Simulation summary

## ordered Cs0.5Na0.5H [R3m]
PBEsol+D4 results
minimum optical phonon frequency ω_min at the Γ point (imaginary modes negative): 60.74 cm-1
direction-averaged optical dielectric constant: 3.648
directionally averaged long-wavelength refractive index: 1.910
signed birefringence (nε − nω): 0.066

## Sn2SSe2Te [P3m1]
r²SCAN+D3(BJ) results
minimum optical phonon frequency ω_min at the Γ point (imaginary modes negative): 23.29 cm-1

## LiHfIrSi [F-43m]
DFT (PBEsol) results
minimum optical phonon frequency ω_min at the Γ point (imaginary modes negative): 176.7 cm-1
directionally averaged lattice thermal conductivity κL at 300 K: 12.86 W/(m·K)
isotropic average of the lattice thermal conductivity tensor at 300 K in the absence of isotopic disorder: 12.98 W/(m·K)

## BeCd3S4 [P-43m], +0.5% (001) biaxial strain
r2SCAN meta-GGA results
minimum optical phonon frequency ω_min at the Γ point (imaginary modes negative): 56.59 cm-1
direction-averaged optical dielectric constant: 5.426
directionally averaged long-wavelength refractive index: 2.329
signed birefringence (nε − nω): -0.007

## PtN2O2 [R-3m], at 1 GPa
SevenNet-l3i5+D3(BJ) (machine-learned potential) results
minimum optical phonon frequency ω_min at the Γ point (imaginary modes negative): -124.0 cm-1

## ordered AcLuTe2.5S0.5 [Cm], -1.6% (010) biaxial strain
PET-MAD-S 1.6 (machine-learned potential) results
minimum optical phonon frequency ω_min at the Γ point (imaginary modes negative): 39.57 cm-1

## ordered Sr2ZnSb0.5As0.5Bi [Cm]
PET-OMAD-S (machine-learned potential) results
minimum optical phonon frequency ω_min at the Γ point (imaginary modes negative): 34.54 cm-1

## high-temperature hexagonal BaAl2O4
DFT-LDA results
minimum optical phonon frequency ω_min at the Γ point (imaginary modes negative): 49.03 cm-1

## CaLaPTe [R3m]
DFT-LDA results
minimum optical phonon frequency ω_min at the Γ point (imaginary modes negative): 98.94 cm-1

## V3Ru2Ir [C2/m]
DFT (PBEsol) results
minimum optical phonon frequency ω_min at the Γ point (imaginary modes negative): 11.89 cm-1

## Pt4Co4Al [I4/mmm]
DFT (PBEsol) results
minimum optical phonon frequency ω_min at the Γ point (imaginary modes negative): 92.60 cm-1

## ZnZrO3 [R3c]
r2SCAN meta-GGA results
minimum optical phonon frequency ω_min at the Γ point (imaginary modes negative): 89.56 cm-1
direction-averaged optical dielectric constant: 4.580
directionally averaged long-wavelength refractive index: 2.140
signed birefringence (nε − nω): -0.038

## HfTiAg [P4/nmm]
HSE06 hybrid DFT results
minimum optical phonon frequency ω_min at the Γ point (imaginary modes negative): 70.53 cm-1

## ordered Sr1.75Ca0.25As [R3m], cell parameters taken from Sr7CaP4
PET-MAD-S 1.6 (machine-learned potential) results
minimum optical phonon frequency ω_min at the Γ point (imaginary modes negative): 54.17 cm-1

## K5H4F [R-3m]
AM05 results
minimum optical phonon frequency ω_min at the Γ point (imaginary modes negative): 48.98 cm-1

## GeH3Cl [Cmc21], at 1.5 GPa
r²SCAN+D3(BJ) results
minimum optical phonon frequency ω_min at the Γ point (imaginary modes negative): 56.11 cm-1

## ordered Cd0.25Zn0.75S0.75Se0.25 [R3m]
PET-MAD-S 1.6 (machine-learned potential) results
minimum optical phonon frequency ω_min at the Γ point (imaginary modes negative): 39.67 cm-1

## Hf2ZnNi3Al2 [P-4m2]
PET-OMat-S (machine-learned potential) results
minimum optical phonon frequency ω_min at the Γ point (imaginary modes negative): 45.91 cm-1

## Mg3BeS2Se2 [R3m]
r2SCAN meta-GGA results
minimum optical phonon frequency ω_min at the Γ point (imaginary modes negative): 40.58 cm-1
direction-averaged optical dielectric constant: 4.306
directionally averaged long-wavelength refractive index: 2.075
signed birefringence (nε − nω): -0.020

## cubic ZrPt3, -1.5% (001) biaxial strain
HSE06 hybrid DFT results
minimum optical phonon frequency ω_min at the Γ point (imaginary modes negative): 110.3 cm-1

## RuPt [P4/mmm], under +3.6% shear between [100] and [001]
DFT-LDA results
minimum optical phonon frequency ω_min at the Γ point (imaginary modes negative): 154.8 cm-1

## SrO [P6_3mc]
r2SCAN meta-GGA results
minimum optical phonon frequency ω_min at the Γ point (imaginary modes negative): 47.56 cm-1
direction-averaged optical dielectric constant: 3.136
directionally averaged long-wavelength refractive index: 1.771
signed birefringence (nε − nω): 0.014
observed: SrO (Fm-3m): electronic permittivity = 3.46, refractive index = 1.87 (average index)

## ordered Cd0.5Zn0.5S0.75Te0.25 [R3m]
DFT (PBEsol) results
minimum optical phonon frequency ω_min at the Γ point (imaginary modes negative): 22.47 cm-1

## AgC2N3 [Pnma], +2% biaxial strain in the (001) plane, other dimensions held
r2SCAN meta-GGA results
minimum optical phonon frequency ω_min at the Γ point (imaginary modes negative): -36.61 cm-1
direction-averaged optical dielectric constant: 3.330
directionally averaged long-wavelength refractive index: 1.825